Calculated properties

r2SCAN run on Ga5AlP3Sb3 [P3m1] (remark: without LO-TO splitting) finished: highest optical phonon frequency at Γ = 434 cm⁻¹
r2SCAN+rVV10 run on K2GeSe3 [P-1] finished: elastic constant C11 = 37.4 GPa, elastic constant C12 = 7.7 GPa, elastic constant C13 = 8.4 GPa, elastic constant C22 = 35.1 GPa, elastic constant C23 = 14.9 GPa, elastic constant C33 = 31.2 GPa
WC run on TiGe2O6 [P-31m], in the unit cell of ZrGe2O6 finished: calculated smallest valence-to-conduction band gap at the same k-point = 2.181 eV
r2SCAN run on Zr8Fe2Pd [C2/m] (remark: metallic, and in good metals electrons carry most of the heat) finished: Pugh ratio (K/G) = 2.85, longitudinal sound velocity = 4.64 km/s, transverse speed of sound = 2.27 km/s, mean sound speed = 2.55 km/s, Debye temperature θ_D = 279 K, theoretical minimum κ_L = 0.69 W/m-K
HSE06 fit to orders run on MgV2O5 [Cmcm], transition: Néel finished: θ_CW (HSE06, fit to magnetic configurations) = -25 K
r2SCAN run on Ti3BiN [Cmcm] finished: average interband ε₂ between 800 and 2500 nm = 41
r2SCAN run on LiCa2ReN4 [P2_1/m] finished: calculated electronic band gap = 2.05 eV
optB88-vdW run on MgMoBr6 [R-3] finished: near-Fermi-level density of states (DOS, window half-width ≈ 0.2 eV) = 0.491 states/eV per atom, near-E_F spin polarization = 100 %, maximum local spin moment = 1.822 μ_B
r2SCAN+rVV10 run on C16H15BrN2O2 [Cc] finished: hole band mass in a direction inclined at 10° to [100] = 1.0 m_e, effective hole mass along a direction tilted 10° from the normal to the a–b plane = 5.0 m_e
r2SCAN run on Cu2HgCl4 [P-42m] finished: electronic band gap at the r2SCAN level without SOC = 0.32 eV
HSE06 run on PtNi2Si4 [R-3m] finished: near-Fermi-level density of states (DOS, window half-width ≈ 0.2 eV) = 0.218 states/eV per atom, shear modulus (VRH average) = 70.72 GPa, Young's modulus (Voigt–Reuss–Hill average) = 187.9 GPa, c11 = 262.5 GPa, c12 = 181.4 GPa, c13 = 90.42 GPa
r2SCAN+rVV10 run on film of orthorhombic VB(010) on cubic Gd2O3(110) finished: minimum interfacial distance = 1.81 angstrom, interface dipole potential step ΔV = 2.51 eV
AM05 run on Mg2Cd3Te5 [R-3m] finished: calculated electronic band gap = 0.00 eV; vs observed: Cd0.6Mg0.4Te (alloy, F-43m): band gap = 2.35 eV (film, 5 K)
r2SCAN+rVV10 run on a-Nb-Ti-Ta-O (cation ratio Nb:Ti:Ta = 35:35:30) (remark: a learned potential made the glass) finished: optical dielectric constant = 4.84, static permittivity ε_s = 25.2
SevenNet-0 (machine-learned potential) run on Ga2InAsS3 [Cm] finished: V/N = 24.7 Å3/atom
r2SCAN+rVV10 run on Ba2N2I [C2/c] finished: highest phonon frequency ω_max = 1265 cm⁻¹, first moment of the normalized phonon density of states = 238 cm⁻¹, T_D derived from the average phonon frequency = 457 K, largest gap in the vibrational density of states (VDOS) = 715 cm⁻¹, zero-point energy (ZPE) = 44.3 meV/atom, c_V(298 K) = 0.252 kJ/(kg K)
r2SCAN+rVV10 run on film of fcc Rh(111) on tetragonal MoSi2(110), coincidence cell 2 finished: ideal work of separation (W_sep) = 5.09 J m-2, minimum interfacial distance = 2.52 angstrom, contact potential difference (CPD) = 1.12 eV
r2SCAN run on Mg3Rh2PdSn3 [P-62m] finished: ρλ figure of merit along the worst transport axis = 29.6 ×10⁻¹⁶ Ω m²
r2SCAN run on K2PdS2 [Immm] finished: minimum Pd–S interatomic distance = 2.38 angstrom, minimum K–S interatomic distance = 3.25 angstrom
r2SCAN run on Ru3PtAl4 [R-3m] finished: bulk elastic modulus = 222 GPa
HSE06 run on Rb2B2P2S9 [Pmn21] finished: calculated electronic band gap = 3.51 eV
HSE06 run on CdMgAsO4F [C2/c] finished: calculated smallest valence-to-conduction band gap at the same k-point = 4.442 eV
r2SCAN run on Cu2GeSiAs4 [I-4] finished: As-site V_zz = 11.8 ×10²¹ V/m², electric field gradient asymmetry η at the arsenic nucleus = 0.96, magnitude of the As quadrupole coupling constant = 88.8 MHz, highest As NQR frequency = 50.8 MHz
HSE06 run on ordered Ga0.5Al0.5As [P2_1/m], in the unit cell of GaAlP2 finished: calculated smallest valence-to-conduction band gap at the same k-point = 0.748 eV
r2SCAN+U run on Na2FeSnF6 [P1] finished: conduction-band density-of-states effective mass = 0.54 m_e, N_C (300 K) = 9.9e+18 per cm³, energy difference from the first conduction band to the next with the same spin = 2.19 eV, absolute energy difference between the majority- and minority-spin conduction band edges = 0.14 eV, hole eff. mass = 28 m_e, density-of-states mass m_d* for holes = 14 m_e
r2SCAN+rVV10 run on a-Hf-Al-Y-La-O (cation ratio Hf:Al:Y:La = 51:20:15:14) (remark: a learned potential made the glass) finished: dens. = 7.30 g/cm³
HSE06 run on Li2RaGeSe4 [I-42m], neutral Se vacancy, 32-atom cell finished: calculated maximum gap around the Fermi energy = 1.986 eV, calculated electronic gap between occupied and empty levels = 1.986 eV
r2SCAN + SOC run on PbMn2SnO6 [R3] finished: spin contribution to the magnetization = 0.76 T
r2SCAN run on Ti2MoAl [P4/mmm] finished: real permittivity ε′ at 633 nm = 10, ε″(633 nm) = 28
r2SCAN run on Hf2ZrS [Cmcm] finished: D(E_F) = 0.46 per eV per atom
HSE06 run on Ba4As2P [I-42d] finished: magnitude of the largest As magnetic moment within atomic spheres = 0.25 μ_B, magnitude of the largest P magnetic moment within atomic spheres = 0.17 μ_B
r2SCAN run on Mg4Pd3Au [R-3m], (0001) surface, a half layer of Au termination above Mg finished: E_vac − E_F = 4.06 eV